Calculations on Ti₂MnTe₆ (space group C2/m, No. 12) with r²SCAN+rVV10 yield an energy above hull (E_hull) of 18 meV/atom, a cohesive energy Ec of 3.82 eV per atom, a N(EF) of 0.34 per eV per atom, a γ_bare of 7.20 mJ/(mol K²), a D_calc of 6.23 g/cm³ and a formation energy E_f calculated with spin–orbit coupling (SOC) of -0.673 eV per atom.
Calculations on Zr3NiLi2Al3 (space group P-62m) with PBEsol+DMFT yield a linear specific heat coefficient γ of 11.349 mJ/(mol K²).
Calculations on Ir₆MnW (space group P4/mmm, No. 123) with DFT (r2SCAN) yield an energy above hull (E_hull) of 0.0 meV/atom, a cohesive energy Ec of 7.08 eV per atom, a N(EF) of 0.57 per eV per atom, a γ_bare of 10.72 mJ/(mol K²), a D_calc of 20.26 g/cm³ and a formation energy E_f calculated with spin–orbit coupling (SOC) of -0.336 eV per atom.
Calculations on AgTlS (space group Pnma, No. 62) with DFT (r2SCAN) yield a vibrational contribution to the entropy at 50 K of 43.5 J/(mol K), a vibrational contribution to the entropy at 100 K of 80.4 J/(mol K), a vibrational contribution to the entropy at 200 K of 126.0 J/(mol K), a vibrational contribution to the entropy at 298 K of 154.5 J/(mol K), a vibrational contribution to the entropy at 600 K of 206.1 J/(mol K) and a vibrational contribution to the entropy at 1000 K of 243.9 J/(mol K). When it is measured, the standard entropy is 136.7 J/(mol K) (298 K, EMF).
With a learned potential, quasi-harmonic to first order, at constant pressure, on a structure that the potential relaxed and DFT didn't, we obtain for TiGeO₄ (space group Cmmm, No. 65) a heat capacity at constant pressure at 300 K by a learned potential of 106.2 J/(mol K).
With DFT (r2SCAN), we obtain for PtZr₆O (space group P1̄, No. 2) an energy above hull (E_hull) of 107 meV/atom, a cohesive energy Ec of 6.30 eV per atom, a N(EF) of 0.90 per eV per atom, a γ_bare of 17.04 mJ/(mol K²), a D_calc of 8.13 g/cm³ and a formation energy E_f calculated with spin–orbit coupling (SOC) of -0.967 eV per atom.
Calculations on HfZr2Cu (space group P4/mmm) with DFT (r2SCAN) yield an energy above hull (E_hull) of 32 meV/atom, a cohesive energy Ec of 5.49 eV per atom, a N(EF) of 0.62 per eV per atom, a γ_bare of 5.84 mJ/(mol K²), a D_calc of 8.82 g/cm³ and a formation energy E_f calculated with spin–orbit coupling (SOC) of -0.083 eV per atom.
Calculations on non-crystalline Ge₂₄As₇Se₄₀Te₂₉ with r²SCAN+rVV10 (remark: a learned potential made the glass) yield a vibrational entropy at 300 K of 5.18 k_B per atom and a ZPE of 25.0 meV/atom.